Simulation summary

Q: What does DFT (r2SCAN) give for CaGe2NbO7 [C2]?
A: The mean atomic volume is 13.1 Å³ per atom.

Q: What does rev-vdW-DF2 give for rock-salt cadmium monoxide?
A: The mean atomic volume is 13.3 Å³ per atom.
In experiments on it, the volume is 12.94 Å³/atom (diffraction).

Q: What does MACE-MPA-0 (machine-learned potential) give for Co2Ni3Cu2Al7 [Amm2, No. 38] (-1% biaxial strain in the (010) plane)?
A: The mean atomic volume is 12.0 Å³ per atom.

Task: estimate the PET-OMat-S+D3(BJ) (machine-learned potential) result for Li2Ba2BiAs [P-6m2, No. 187].
Answer: mean atomic volume 29.3 Å³ per atom

Task: estimate the DFT (r2SCAN) result for Au5In2Al [Cm, No. 8].
Answer: mean atomic volume 19.6 Å³ per atom

Q: What does DFT (r2SCAN) give for SrAgGe2 [Cmcm, No. 63]?
A: The mean atomic volume is 23.0 Å³ per atom.

Task: estimate the DFT (PBEsol) result for Ga7P6Sb [Cm, No. 8].
Answer: mean atomic volume 21.1 Å³ per atom

Q: What does r2SCAN+D3(BJ) give for Te [C2/c]?
A: The mean atomic volume is 39.1 Å³ per atom.
When Te (P3121) is measured, the volume is 34.00 Å³/atom (diffraction).

Task: estimate the vdW-DF2 result for W2ZrS5Te [Cm, No. 8].
Answer: mean atomic volume 23.8 Å³ per atom

Q: What does MACE-MPA-0 (machine-learned potential) give for Sc2AsO [R-3m, No. 166]?
A: The mean atomic volume is 15.8 Å³ per atom.

Q: What does hybrid DFT (HSE06) give for Ba2Cu2ZnO2S2 [I4/mmm]?
A: The mean atomic volume is 17.4 Å³ per atom.

Q: What does r2SCAN+U+rVV10 give for NiAl2Br8 [C2/c, No. 15]?
A: The mean atomic volume is 29.2 Å³ per atom.

Q: What does DFT (r2SCAN) give for Ti2NbGe6 [C222, No. 21]?
A: The mean atomic volume is 15.9 Å³ per atom.

Q: What does DFT (r2SCAN) give for Sr5Ga6 [Cmmm, No. 65]?
A: The mean atomic volume is 29.8 Å³ per atom.

Task: estimate the DFT (r2SCAN) result for PdGeTe [F-43m].
Answer: mean atomic volume 22.1 Å³ per atom

Q: What does DFT (r2SCAN) give for MnMoN2 [Pbcm, No. 57]?
A: The mean atomic volume is 10.0 Å³ per atom.

Q: What does DFT (r2SCAN) give for ordered Cd0.8Zn0.2S0.2Te0.8 [R3m, No. 160]?
A: The mean atomic volume is 31.8 Å³ per atom.

Task: estimate the DFT (r2SCAN) result for K6CoSe4 [P6_3mc, No. 186].
Answer: mean atomic volume 32.1 Å³ per atom

Q: What does DFT (r2SCAN) give for molybdenum(IV) oxide [Pnma, No. 62]?
A: The mean atomic volume is 10.8 Å³ per atom.
Experimentally, MoO2 (P21/c) has a volume of 10.96 Å³/atom (diffraction).

Task: estimate the DFT (r2SCAN) result for HfTaMn4 [P-3m1, No. 164].
Answer: mean atomic volume 15.0 Å³ per atom

Task: estimate the hybrid DFT (HSE06) result for RbF·H2O [Pnma].
Answer: mean atomic volume 14.5 Å³ per atom

Task: estimate the MACE-MPA-0 (machine-learned potential) result for NiRhF6 [P-31c, No. 163].
Answer: mean atomic volume 12.3 Å³ per atom

Q: What does DFT (r2SCAN) give for Ti2NbWC4 [P6_3/mmc, No. 194]?
A: The mean atomic volume is 10.4 Å³ per atom.

Q: What does optB88-vdW give for VCrB [Ima2, No. 46]?
A: The mean atomic volume is 9.9 Å³ per atom.

Task: estimate the hybrid DFT (HSE06) result for AgAuPa2N4 [R-3m, No. 166].
Answer: mean atomic volume 16.9 Å³ per atom

Task: estimate the DFT (r2SCAN) result for YRh2In [P4/mmm, No. 123].
Answer: mean atomic volume 18.1 Å³ per atom

Q: What does r2SCAN+rVV10 give for NaLiPbBr4 [Imma, No. 74]?
A: The mean atomic volume is 30.0 Å³ per atom.

Q: What does DFT (PBEsol) give for Ir2AuZn3 [Cmmm, No. 65]?
A: The mean atomic volume is 13.9 Å³ per atom.

Task: estimate the DFT (r2SCAN) result for B20 manganese silicide [P2_13, No. 198] (remark: doubtful).
Answer: mean atomic volume 11.8 Å³ per atom
In experiments on it, the volume is 11.82 Å³/atom (diffraction).

Task: estimate the WC result for CsBC [P6_3/mmc, No. 194].
Answer: mean atomic volume 14.6 Å³ per atom

Q: What does PET-OMAD-S (machine-learned potential) give for Cu2InAlO4 [P2/m]?
A: The mean atomic volume is 11.7 Å³ per atom.

Q: What does PET-OMAD-S (machine-learned potential) give for YGe2 [C2/m]?
A: The mean atomic volume is 21.2 Å³ per atom.